Computed values

Mo0.949Sn0.051S2 (R3m), random alloy by r²SCAN+rVV10 => V/N 18.3 Å³ per atom
Zr3Pd (Pm-3n, cubic) by mBEEF => V/N 20.2 Å³ per atom
Mn2VAl (P4/mmm, tetragonal) by r²SCAN => V/N 13.9 Å³ per atom
Sn4Ge2Se3Te3 (P2/m, monoclinic), at 2 GPa by r²SCAN => V/N 26.8 Å³ per atom
Pd3CuAu12 (P4/mmm, tetragonal) by r²SCAN => V/N 16.6 Å³ per atom
MoW5Ir4Ni2 (Cm, monoclinic), -1.2% biaxial strain in the (001) plane by r²SCAN => V/N 14.3 Å³ per atom
AgHSe (Aem2, orthorhombic) by SCAN+rVV10 => V/N 19.9 Å³ per atom
Ti2Rh (I4/mmm, tetragonal), +1% biaxial strain in the (100) plane by r²SCAN => V/N 15.4 Å³ per atom
La2MgCu4Zn3 (P-4m2) by r²SCAN => V/N 18.9 Å³ per atom
RhCo2NiAl4 (R-3m, rhombohedral) by PET-OMat-S (machine-learned potential) => V/N 12.3 Å³ per atom
ScZr4N4 (I4/m) by r²SCAN => V/N 13.4 Å³ per atom
La3Pt3P2 (Cmcm, orthorhombic) by PBEsol => V/N 21.9 Å³ per atom
Tl5AsS4Cl2 (Amm2, orthorhombic) by r²SCAN+rVV10 => V/N 29.1 Å³ per atom
CaY2HfP4 (P2/m) by GAM => V/N 21.5 Å³ per atom
LiAg2UCl8 (P2/m, monoclinic) by r²SCAN+rVV10 => V/N 24.7 Å³ per atom
Ba2TcF8 (C2/m, monoclinic) by r²SCAN => V/N 18.1 Å³ per atom
Cs2SrThO4 (P2/m, monoclinic) by r²SCAN => V/N 21.0 Å³ per atom
Ba3Sn5 (Cmcm, orthorhombic) by r²SCAN => V/N 35.6 Å³ per atom [measured: volume 34.51 Å³/atom (diffraction)]
Nb2V4Au3C3 (C2/c, monoclinic) by r²SCAN => V/N 13.2 Å³ per atom
K2LiAsO4 (P21/c) by PBEsol => V/N 15.9 Å³ per atom
marcasite-type OsP2 (Pnnm) by r²SCAN+rVV10 => V/N 14.7 Å³ per atom [measured: volume 14.64 Å³/atom (diffraction)]
MnTaN (P4/nmm, tetragonal) by r²SCAN => V/N 11.6 Å³ per atom
Nb5Hf (C2/m), -0.5% uniaxial strain along [100] by r²SCAN => V/N 18.7 Å³ per atom
PbCrVO5 (C2/c, monoclinic) by r²SCAN+U => V/N 13.2 Å³ per atom
HfBe2 (P6/mmm, hexagonal) by HSE06 => V/N 13.1 Å³ per atom
Mg5Au2Ga (Pbam) by r²SCAN => V/N 18.5 Å³ per atom
SnSeS (P3m1) by rev-vdW-DF2 => V/N 24.6 Å³ per atom
La2Ni2In (Cmmm, orthorhombic) by r²SCAN => V/N 23.1 Å³ per atom
YCu2Si2 (I4/mmm, tetragonal) by PBEsol => V/N 15.3 Å³ per atom
HfZrPt2Pd4 (P4/mmm), +0.8% biaxial strain in the (110) plane by r²SCAN => V/N 16.1 Å³ per atom
AsCl5 (P63/mmc) by LDA => V/N 25.0 Å³ per atom
LaYTa2O8 (Cm), 1 + 1 superlattice by PBEsol => V/N 13.3 Å³ per atom